Formula	Space group	System	experiment	Theory	Remark	Result
Ag2La5Ru2	Cmce	99Ru Mössbauer parameters	-	r2SCAN meta-GGA	-	δ_IS (Ru, rel. to Ru metal) 0.14 mm/s; electric quadrupole interaction parameter eQV_zz for ruthenium 0.24 mm/s; V_zz at the Ru nucleus 3.05 ×10²¹ V/m²; EFG asymmetry parameter η at the Ru site 0.95
Bi2CuSbO6	P21/c	Si on Sb's site	-	r²SCAN with HSE06 band edges	further charges may be stable	no-phonon line energy for electron trapping by the defect in charge state 0 2.19 eV; lattice reorganization energy λ (e⁻ capture, initial q = 0) 0.53 eV; average phonon energy for electron capture in charge state 0 40 meV; classical barrier for nonradiative electron capture in the 0 charge state 1.30 eV; luminescence band maximum for radiative capture of an electron by the defect with charge 0 1.66 eV; emission FWHM at 300 K for electron capture in charge state 0 0.43 eV
Ga2NbO9Sr3	P-3m1	-	-	r2SCAN meta-GGA	-	bulk elastic modulus 171 GPa
(010)-oriented In3Ir surface	Cmcm	t_film = 9.6 Å	bulk In3Ir (P42/mnm): band gap 0 eV (metallic, no gap)	optPBE-vdW	-	calculated energy gap 0.0 eV